Within r²SCAN+rVV10, non-crystalline Si–B–O–N (30.4 at.% Si, 9.6 at.% B, 30 at.% O and 30 at.% N) (remark: a learned potential made the glass) is found to have a vibrational entropy at 300 K of 1.34 k_B per atom and a phonon zero-point energy of 115 meV per atom.

Within r2SCAN, triclinic Ba2As6O11 in P1 is found to have a phonon contribution to the entropy (T = 50 K) of 68 J/(mol K), a phonon contribution to the entropy (T = 100 K) of 175 J/(mol K), a phonon contribution to the entropy (T = 200 K) of 355 J/(mol K), a phonon contribution to the entropy (T = 298 K) of 494 J/(mol K), a phonon contribution to the entropy (T = 600 K) of 783 J/(mol K) and a phonon contribution to the entropy (T = 1000 K) of 1013 J/(mol K).

monoclinic TiTa2NiSi4 (titanium tantalum nickel silicide) in Pm was studied in PBEsol+DMFT, where its Sommerfeld coefficient γ equals 5.960 mJ/(mol K²).

V2Mn3Al in P4/mmm was studied in PBEsol+DMFT, where its Sommerfeld coefficient γ equals 38.346 mJ/(mol K²).

Within a learned potential, quasi-harmonic to first order, at constant pressure, without any electrons' part, on a structure that the potential relaxed and DFT didn't, orthorhombic CuZn10Mn13Te24 (copper zinc manganese telluride) in C222 is found to have a constant-pressure heat capacity at 300 K from a machine-learning potential of 1157 J/(mol K).

Within r²SCAN+U, trigonal CrSmTeO6 in P-31c is found to have a molar heat capacity at constant volume at 50 K of 23.4 J/(mol K), a molar heat capacity at constant volume at 100 K of 61.2 J/(mol K), a molar heat capacity at constant volume at 200 K of 125.1 J/(mol K), a molar heat capacity at constant volume at 298 K of 163.8 J/(mol K), a molar heat capacity at constant volume at 600 K of 205.2 J/(mol K) and a molar heat capacity at constant volume at 1000 K of 216.9 J/(mol K).

The (11-20) face of rhombohedral PdGaO2 (palladium gallium oxide) in R-3m (8.8 Å film) was studied in PBEsol+DMFT, where its Sommerfeld coefficient γ equals 6.392 mJ/(mol K²).

monoclinic Cu2Zn6Al intermetallic in C2/m was studied in r2SCAN, where its E_hull equals 72 meV per atom, its energy of cohesion equals 2.27 eV atom⁻¹, its electronic density of states at the Fermi level N(E_F) equals 0.27 per eV per atom, its band value of the electronic specific heat coefficient equals 5.76 mJ/(mol K²) and its density equals 7.44 g cm⁻³.

SrAgSn4 in P21/m was studied in r2SCAN, where its E_hull equals 117 meV per atom, its energy of cohesion equals 3.14 eV atom⁻¹, its electronic density of states at the Fermi level N(E_F) equals 0.40 per eV per atom, its band value of the electronic specific heat coefficient equals 5.64 mJ/(mol K²), its density equals 6.78 g cm⁻³ and its heat of formation with spin-orbit effects included equals -0.191 eV atom⁻¹.

NiRh2Pt6 in C2/m was studied in r2SCAN, where its E_hull equals 17 meV per atom, its energy of cohesion equals 5.56 eV atom⁻¹, its electronic density of states at the Fermi level N(E_F) equals 1.15 per eV per atom, its band value of the electronic specific heat coefficient equals 24.48 mJ/(mol K²), its density equals 18.16 g cm⁻³ and its heat of formation with spin-orbit effects included equals -0.041 eV atom⁻¹.

orthorhombic Fe2Ni intermetallic in Cmcm was studied in PBEsol+DMFT, where its Sommerfeld coefficient γ equals 51.21 mJ/(mol K²).

hexagonal YCo4B (yttrium cobalt boride) in P6/mmm was studied in r2SCAN, where its E_hull equals 57 meV per atom, its energy of cohesion equals 5.08 eV atom⁻¹, its electronic density of states at the Fermi level N(E_F) equals 0.57 per eV per atom, its band value of the electronic specific heat coefficient equals 8.10 mJ/(mol K²) and its density equals 7.54 g cm⁻³.

Within r2SCAN, monoclinic RuZnLaSrO6 in Pc is found to have a phonon contribution to the entropy (T = 50 K) of 16 J/(mol K), a phonon contribution to the entropy (T = 100 K) of 61 J/(mol K), a phonon contribution to the entropy (T = 200 K) of 153 J/(mol K), a phonon contribution to the entropy (T = 298 K) of 228 J/(mol K), a phonon contribution to the entropy (T = 600 K) of 383 J/(mol K) and a phonon contribution to the entropy (T = 1000 K) of 506 J/(mol K).

tetragonal La2ScIr3Ge4 (lanthanum scandium iridium germanide) in P-4m2 was studied in r2SCAN, where its E_hull equals 86 meV per atom, its energy of cohesion equals 5.75 eV atom⁻¹, its electronic density of states at the Fermi level N(E_F) equals 0.57 per eV per atom, its band value of the electronic specific heat coefficient equals 13.4 mJ/(mol K²), its density equals 10 g cm⁻³ and its heat of formation with spin-orbit effects included equals -0.865 eV atom⁻¹.

tetragonal InGa2Se4 (indium gallium selenide) in P-42m was studied in r²SCAN+rVV10, where its E_hull equals 139 meV per atom, its energy of cohesion equals 3.34 eV atom⁻¹, its electronic density of states at the Fermi level N(E_F) equals 0.33 per eV per atom, its band value of the electronic specific heat coefficient equals 5.46 mJ/(mol K²) and its density equals 4.97 g cm⁻³.

hcp Pb (started as C2/m) was studied in LDA, where its entropy at 298.15 K equals 62.39 J/(mol K). As measured, Pb (fcc, Fm-3m) has a standard entropy of 64.8 J/(mol K) (298 K).

Within r2SCAN, CaRhSi in P4/nmm is found to have an E_hull of 12 meV per atom, an energy of cohesion of 4.96 eV atom⁻¹, an electronic density of states at the Fermi level N(E_F) of 0.45 per eV per atom, a band value of the electronic specific heat coefficient of 3.21 mJ/(mol K²) and a density of 4.85 g cm⁻³.

monoclinic Ba2Zn2Al intermetallic in C2/m was studied in r2SCAN, where its E_hull equals 44 meV per atom, its energy of cohesion equals 2.32 eV atom⁻¹, its electronic density of states at the Fermi level N(E_F) equals 0.82 per eV per atom, its band value of the electronic specific heat coefficient equals 9.65 mJ/(mol K²) and its density equals 4.62 g cm⁻³.

Within r2SCAN, rhombohedral CaCuF6 (calcium copper fluoride) in R-3m is found to have an E_hull of 68 meV per atom, an energy of cohesion of 3.77 eV atom⁻¹, an electronic density of states at the Fermi level N(E_F) of 0.22 per eV per atom, a band value of the electronic specific heat coefficient of 4.16 mJ/(mol K²) and a density of 3.97 g cm⁻³.

Within PBEsol+DMFT, Cr4CP3 in C2 (at 4 GPa) is found to have a Sommerfeld coefficient γ of 15.864 mJ/(mol K²).

Within r²SCAN+U+rVV10, trigonal InV2Cl6 (indium vanadium chloride) in P-31m is found to have an E_hull of 81 meV per atom, an electronic density of states at the Fermi level N(E_F) of 0.04 per eV per atom, a band value of the electronic specific heat coefficient of 0.90 mJ/(mol K²) and a density of 3.38 g cm⁻³.

rhombohedral CsCaN3O6 in R3 was studied in r2SCAN, where its molar heat capacity at constant volume at 50 K equals 69 J/(mol K), its molar heat capacity at constant volume at 100 K equals 130 J/(mol K), its molar heat capacity at constant volume at 200 K equals 176 J/(mol K), its molar heat capacity at constant volume at 298 K equals 198 J/(mol K), its molar heat capacity at constant volume at 600 K equals 236 J/(mol K) and its molar heat capacity at constant volume at 1000 K equals 257 J/(mol K).

Fe4CoGa5 in P4/mmm was studied in PBEsol+DMFT, where its Sommerfeld coefficient γ equals 54.75 mJ/(mol K²).

Within PBEsol+DMFT, tetragonal NiAgCu2 intermetallic in I4/mmm is found to have a Sommerfeld coefficient γ of 5.868 mJ/(mol K²).

Within r2SCAN, tetragonal Hf4PdAl intermetallic in I422 is found to have an E_hull of 67 meV per atom, an energy of cohesion of 5.89 eV atom⁻¹, an electronic density of states at the Fermi level N(E_F) of 0.97 per eV per atom, a band value of the electronic specific heat coefficient of 13.68 mJ/(mol K²), a density of 11.85 g cm⁻³ and a heat of formation with spin-orbit effects included of -0.367 eV atom⁻¹.

Within r2SCAN, tetragonal CuGaAl2 intermetallic in P4/mmm is found to have an E_hull of 107 meV per atom, an energy of cohesion of 3.53 eV atom⁻¹, an electronic density of states at the Fermi level N(E_F) of 0.28 per eV per atom, a band value of the electronic specific heat coefficient of 2.64 mJ/(mol K²) and a density of 5.23 g cm⁻³.

Np3HfZr2N6 in C2/m was studied in r2SCAN, where its E_hull equals 0.0 meV per atom, its energy of cohesion equals 6.76 eV atom⁻¹, its electronic density of states at the Fermi level N(E_F) equals 0.43 per eV per atom, its band value of the electronic specific heat coefficient equals 12.1 mJ/(mol K²), its density equals 11.97 g cm⁻³ and its heat of formation with spin-orbit effects included equals -1.791 eV atom⁻¹.

TiTeS in R-3m was studied in r²SCAN+rVV10, where its E_hull equals 20 meV per atom, its energy of cohesion equals 4.68 eV atom⁻¹, its electronic density of states at the Fermi level N(E_F) equals 0.30 per eV per atom, its band value of the electronic specific heat coefficient equals 2.10 mJ/(mol K²), its density equals 4.84 g cm⁻³ and its heat of formation with spin-orbit effects included equals -1.182 eV atom⁻¹.

Within PBEsol+DMFT, cubic ZrIrCo4 intermetallic in F-43m is found to have a Sommerfeld coefficient γ of 93.42 mJ/(mol K²).

Within r2SCAN, tetragonal LaNi2P2 (lanthanum nickel phosphide) in I4/mmm is found to have an E_hull of 14 meV per atom, an energy of cohesion of 5.06 eV atom⁻¹, an electronic density of states at the Fermi level N(E_F) of 0.61 per eV per atom, a band value of the electronic specific heat coefficient of 7.20 mJ/(mol K²) and a density of 6.59 g cm⁻³. Measurements on it find a Sommerfeld coefficient of 7.4 mJ/(mol K²) (at low temperatures, from the heat capacity, on a polycrystal).

orthorhombic WMoBC2 in Imm2 (1 + 1 superlattice) was studied in PBEsol+DMFT, where its Sommerfeld coefficient γ equals 5.665 mJ/(mol K²).

tetragonal Au4Al3 intermetallic in I4/mmm was studied in r2SCAN, where its E_hull equals 21 meV per atom, its energy of cohesion equals 3.85 eV atom⁻¹, its electronic density of states at the Fermi level N(E_F) equals 0.14 per eV per atom, its band value of the electronic specific heat coefficient equals 2.38 mJ/(mol K²), its density equals 12.49 g cm⁻³ and its heat of formation with spin-orbit effects included equals -0.381 eV atom⁻¹.